Simulation summary

According to PBE+D3, o-FeLuO3 has a spin moment of Fe of 3.50 μB. In the lab, FeLuO3 (P63cm) shows an ordered moment of 2.84 μB (for Fe, 6 K, neutron diffraction).
At the r²SCAN level, TaTi5W3 (P31m) shows a calculated band gap of 0.00 eV.
At the r²SCAN level, Al3Ge2Hf3Pt (P-62m) shows a unscreened plasma energy of free electrons of 3.14 eV, a least unscreened plasma energy over polarisations of 2.29 eV, a lowest plasmon of 18.29 eV, a sunlight absorbed by an opaque piece of 46 %, a daylight through a 10 nm film of 20 % and a width of hyperbolic range of 0.00 eV.
At the r²SCAN level, CaMg3O12Si4 (C2) (remark: signs depend on the cell's orientation) shows a piezoelectric stress coefficient (e14) of 0.16 C/m², a piezoelectric stress coefficient (e16) of 0.07 C/m², a piezoelectric stress coefficient (e21) of 0.19 C/m², a piezoelectric stress coefficient (e22) of 0.35 C/m², a piezoelectric stress coefficient (e23) of -0.08 C/m² and a piezoelectric stress coefficient (e25) of 0.12 C/m².
At the r²SCAN level, SrLa2Rh2 (C2/m) shows a states at the Fermi level per eV per atom of its element (Sr 4d) of 0.49, a states at the Fermi level per eV per atom of its element (La 5d) of 0.69, a states at the Fermi level per eV per atom of its element (La 4f) of 0.049 and a states at the Fermi level per eV per atom of its element (Rh 4d) of 0.17.
According to BEEF-vdW, Ga4NP3 (Pm-3m) has a calculated band gap of 0.00 eV.
According to r²SCAN, Au4IrSc5 (P4/mmm) has a reflectance (450 nm) of 27 %, a reflectance (550 nm) of 32 %, a reflectance (633 nm) of 51 % and a reflectance (650 nm) of 54 %.
According to r2SCAN+rVV10, a-(ZrO2)0.63(SiO2)0.29(HfO2)0.08 (remark: a learned potential made the glass; this method failed its lab check; its conductivities tend to be low) has a Allen-Feldman thermal conductivity (100 K) of 0.417 W/(m K), a Allen-Feldman thermal conductivity (150 K) of 0.589 W/(m K), a Allen-Feldman thermal conductivity (200 K) of 0.714 W/(m K), a Allen-Feldman thermal conductivity (250 K) of 0.803 W/(m K), a Allen-Feldman thermal conductivity (400 K) of 0.949 W/(m K) and a Allen-Feldman thermal conductivity (500 K) of 0.997 W/(m K).
At the r2SCAN+rVV10 level, Na2Ag2HfTe4 (C2/m) shows a mean Bader basin volume (Na) of 10.5 Å³, a mean Bader basin volume (Ag) of 21.1 Å³, a mean Bader basin volume (Hf) of 15.4 Å³ and a mean Bader basin volume (Te) of 41.2 Å³.
According to r²SCAN, Ru3Sn7 (Im-3m) has a formation energy of -0.17 eV/atom.
According to DD-r2SCANH, LaGaN2 (P3121) (-2.4% uniaxial strain along [0001]) has a calculated smallest direct gap of 4.246 eV.
At the HSE06 level, the vacancy–aluminum complex (Va_La–Al_La) in A-type La2O3 (remark: the host may rearrange around Al_La–v_La(-1); Al_La–v_La can rearrange into a lower defect) shows a metastable transition level above valence band (-1/-2) of 2.08 eV and a metastable transition level below conduction band (-1/-2) of 3.22 eV.
At the r²SCAN level, Sc2Ni3PtSi4 (P-4m2) shows a log moment slope with log volume of 2.27.
According to a learned potential, a-(SiO2)0.86(SrO)0.14 has a density of 2.536 g/cm³, a number density of 65.988 atoms/nm³ and a mean coordination of the cations of 4.357.
At the optB88-vdW level, Heusler Co2SiTi shows a spin moment of Co of 1.01 μB and a spin moment of Ti of 0.01 μB.
At the r²SCAN level, LuB2C (Pbam) shows an interband ε2 (3 eV) of 5.5 and an interband ε2 (5 eV) of 7.4.
At the r²SCAN level, the (210) Al2Cr surface (Pnma) (Al2Cr-terminated, with Al2Cr beneath) shows a surface energy of 1.25 J/m2.
At the r²SCAN level, Ga2Ge3Y3 (I4cm) shows a permittivity at 633 nm (ε1) of -0.54 and a permittivity at 633 nm (ε2) of 24.
According to r2SCAN+rVV10, Ba2La3S6 (C2/m) has an elastic constant (C11) of 89.2 GPa, an elastic constant (C12) of 29.9 GPa, an elastic constant (C13) of 35.8 GPa, an elastic constant (C22) of 89.9 GPa, an elastic constant (C23) of 36.1 GPa and an elastic constant (C33) of 77.4 GPa.
At the r2SCAN with spin–orbit coupling level, hole transport in C7H4N3OTl (P-1) (remark: The holes are so heavy that they may hop rather than move in bands, which the calculation assumes) shows a Seebeck coefficient at 900 K (doping 1e+18 per cm³) of 748 μV/K, a Seebeck coefficient at 900 K (doping 1e+19 per cm³) of 550 μV/K, a Seebeck coefficient at 900 K (doping 1e+20 per cm³) of 351 μV/K and a Seebeck coefficient at 900 K (doping 1e+21 per cm³) of 147 μV/K.
According to HSE06 with spin–orbit coupling, the InAs0.3125P0.6875/InAs0.75P0.25 heterojunction on a (001) GaSb substrate has an electron barrier from the first layer into the second of -0.188 eV, a hole barrier from the first layer into the second of -0.102 eV, a calculated first layer's gap of 0.725 eV and a calculated second layer's gap of 0.435 eV.
According to PBEsol, C4Cr2SiTi (P3m1) has a density of states within about 0.2 eV of the Fermi level of 0.407 states/eV per atom, a shear modulus (Hill average) of 65.92 GPa, a Young's modulus (Hill average) of 178.8 GPa, an elastic constant C11 of 336.0 GPa, an elastic constant C12 of 202.9 GPa and an elastic constant C13 of 140.2 GPa.
At the HSE06 level, OZr2 (P-3m1) shows a density of states within about 0.2 eV of the Fermi level of 0.227 states/eV per atom and a mean Fermi velocity of 7.148 10⁵ m/s.
At the r²SCAN level, I3SbZn3 (Pm) shows a volume of 34.3 Å³/atom.